{"formula": "ReLi6O6", "sg": "P-1", "xc": "r²SCAN", "remark": "the magnetic order is undecided", "largest atomic moment [μB]": 0.42, "magnetisation [T]": 0.10, "lead of parallel spins over the best other order [meV per magnetic atom]": 0.0}
{"formula": "HfTa15O35", "sg": "Amm2", "case": "wavelength: 633, thickness: 10", "xc": "r²SCAN", "least plasma energy over polarisations [eV]": 0.01, "ratio of the second-greatest to the greatest of the three principal plasma energies": 0.99, "width of the clear window above the lowest plasmon [eV]": 1.36, "reflectance at 633 nm [%]": 38, "plasmonic quality −ε1/ε2 at 633 nm": 0.00, "lightness L*": 48}
{"formula": "strontium in a 1000 nm film of Ga21In15N36 with a doping density of 7×10^16 cm^-3", "xc": "VASP (HSE06 on PBE+U geometries)", "level above the valence edge [eV]": 0.7757, "open-circuit voltage [V]": 1.33, "log10 of the dark current [A/cm²]": -17.5}
{"formula": "RhRbAs", "sg": "P4/nmm", "xc": "r²SCAN", "plasma energy in r2SCAN [eV]": 2.93, "resistivity at 300 K of a square wire 8 nm wide in r2SCAN [μΩ cm]": 39.0, "phonon-limited resistivity at 77 K by Ziman's formula in r2SCAN [μΩ cm]": 5.49, "rise of the phonon-limited resistivity with temperature at 300 K in r2SCAN [% per K]": 0.357, "Drude lifetime of the electrons at 300 K in r2SCAN [fs]": 17.9, "ratio of the highest to the lowest resistivity by direction in r2SCAN": 10.06}
{"formula": "body-centered cubic strontium", "xc": "LDA", "volume [Å³ per atom]": 46.3, "lab value": "Sr (Fm-3m): volume = 56.32 Å³/atom (diffraction)"}
{"formula": "β-thallium", "xc": "GGA-PBEsol", "density of states within about 0.2 eV of the Fermi level [states/eV per atom]": 0.456, "mean Fermi velocity [10⁵ m/s]": 12.51, "shear modulus (Hill average) [GPa]": 7.61, "Young's modulus (Hill average) [GPa]": 21.33, "elastic constant C11 [GPa]": 40.83, "elastic constant C12 [GPa]": 34.21, "lab value": "C11 = 43 GPa (at 523 K, by inelastic neutron scattering), C12 = 39 GPa (at 523 K, by inelastic neutron scattering); Tl (P63/mmc): shear modulus = 2.66 GPa, Young's modulus = 7.89 GPa"}
{"formula": "AlB2-type scandium diboride", "sg": "P6/mmm", "xc": "r²SCAN", "resistivity at 300 K [μΩ cm]": 8.7, "lab value": "resistivity = 55 μΩ cm"}
{"formula": "ZnNiSb", "sg": "F-43m", "xc": "r²SCAN", "net magnetic moment [μB per atom]": 0.00}
{"formula": "CsI2O3", "sg": "P-1", "xc": "r²SCAN+rVV10", "net magnetic moment [μB per atom]": 0.00}
{"formula": "FeNiRb2Cl6", "sg": "P4/mmm", "xc": "r²SCAN+U+rVV10", "largest atomic moment [μB]": 3.55, "magnetisation [T]": 0.00, "lead of parallel spins over the best other order [meV per magnetic atom]": -103}
{"formula": "LiMgSb", "sg": "P63mc", "xc": "r²SCAN+rVV10", "density [g/cm³]": 3.52, "energy above competing phases [meV/atom]": 76, "cohesive energy [eV/atom]": 2.69}
{"formula": "PdCuCs3S4", "sg": "Cmc21", "case": "without spin polarization", "xc": "r²SCAN", "formation energy [eV per atom]": -0.92}
{"formula": "MgY2Se4", "sg": "P2/m", "xc": "HSE", "calculated band gap [eV]": 1.88}
{"formula": "PdMn2F6", "sg": "P42/mnm", "xc": "r²SCAN+U fit to orders, Monte Carlo", "Néel temperature by the fit to orders [K]": 146}
{"formula": "potassium tetrafluoropalladate(II)", "sg": "P4/mmm", "xc": "GGA-PBEsol", "calculated band gap [eV]": 1.36}
{"formula": "AlNiFe2", "sg": "P42/mmc", "xc": "r²SCAN", "largest atomic moment [μB]": 2.90, "magnetisation [T]": 1.36, "size of the spin polarisation at Fermi level [%]": 48, "lead of parallel spins over the best other order [meV per magnetic atom]": 114, "lab value": "AlNiFe2 (inverse Heusler, Hg2CuTi type, F-43m): saturation moment per atom = 1.115 μB (SQUID magnetometry)"}
{"formula": "Ta4W5Sn", "sg": "R-3m", "xc": "r²SCAN", "density [g/cm³]": 17.10, "cohesive energy [eV/atom]": 7.51, "states at Fermi level [per eV per atom]": 0.34}
{"formula": "niobium indium carbide MAX phase", "sg": "P63/mmc", "xc": "r²SCAN", "formation energy [eV per atom]": -0.53}
{"formula": "hcp Sc", "sg": "P63/mmc", "case": "at 6 GPa", "xc": "PET-OMAD-S (machine-learned potential)", "remark": "without LO-TO splitting", "highest zone-center phonon frequency [cm⁻¹]": 226, "lab value": "Sc (P63/mmc) at ambient pressure: highest zone-centre phonon = 230.5 cm⁻¹ (inelastic neutron scattering)"}
{"formula": "cesium chromium triiodide", "sg": "Pm-3m", "xc": "r²SCAN+rVV10", "largest atomic moment [μB]": 3.81, "magnetisation [T]": 0.25, "size of the spin polarisation at Fermi level [%]": 100, "lead of parallel spins over the best other order [meV per magnetic atom]": 95, "lab value": "CsCrI3 (β, Pbcn): ordered moment = 3.16 μB (for Cr, 1.2 K, neutron diffraction)"}
{"formula": "Zn2Hf", "sg": "Fd-3m", "case": "using the HfW2 cell parameters", "xc": "GGA-PBEsol", "mean distance to the nearest neighbour [Å]": 2.820, "mean distance from the Zn site to its 6 nearest neighbours [Å]": 2.667}
{"formula": "B2 ScAg", "sg": "Pm-3m", "xc": "GGA-PBEsol", "volume [Å³ per atom]": 19.4, "lab value": "volume = 19.86 Å³/atom (diffraction)"}
{"formula": "double perovskite RuNiLa2O6", "case": "double counting: following, kelvin: 1200", "xc": "PBEsol+DMFT at 1200 K", "magnetic ions' share of the states at the poorer edge of the gap by DMFT, taken as 0 if there is no gap or a wide band sets it [%]": 73}
{"formula": "In2MgTe2O10", "sg": "P42/mnm", "case": "(110)-oriented surface", "xc": "r²SCAN+rVV10", "surface semilocal ionisation energy [eV]": 8.59, "surface semilocal electron affinity [eV]": 6.78}
{"formula": "BAs:Be ([Be] = 10^19.7 cm⁻³, growth temperature 725 °C, anion share 0.6)", "xc": "Our DFT code (r²SCAN)", "remark": "in holes, at the solubility limit", "log10 of the doping limit per cm³": 19.08}
{"formula": "KRbGe2I6", "sg": "R3", "xc": "r²SCAN", "density [g/cm³]": 3.87, "energy above competing phases [meV/atom]": 18, "cohesive energy [eV/atom]": 2.55}
{"formula": "CuLi2CsS2", "sg": "I4/mmm", "xc": "HSE", "calculated band gap [eV]": 3.71}
{"formula": "TiSc3As4", "sg": "Pm-3m", "case": "compare: mixture", "xc": "BEEF-vdW", "formation energy in BEEF-vdW [eV per atom]": -1.176, "spread of the formation energy over BEEF-vdW's ensemble [eV per atom]": 0.186, "spread of the energy above the mixture of its competing phases [meV per atom]": 8, "share of the ensemble in which it lies below the mixture of its competing phases [%]": 0.0}
{"formula": "Nb4GdC5", "sg": "R-3m", "xc": "r²SCAN", "largest atomic moment [μB]": 6.91, "magnetisation [T]": 0.67, "size of the spin polarisation at Fermi level [%]": 2, "lead of parallel spins over the best other order [meV per magnetic atom]": 6}
{"formula": "PaCs3Se4", "sg": "Pnma", "case": "without spin polarization", "xc": "r²SCAN+rVV10", "density [g/cm³]": 4.62, "cohesive energy [eV/atom]": 3.94}
{"formula": "Mo2Nb", "sg": "I4/mmm", "xc": "GGA-PBEsol", "elastic Debye temperature [K]": 430.7}
{"formula": "NiNa4O4", "sg": "P-1", "xc": "r²SCAN", "density [g/cm³]": 3.08, "cohesive energy [eV/atom]": 3.61}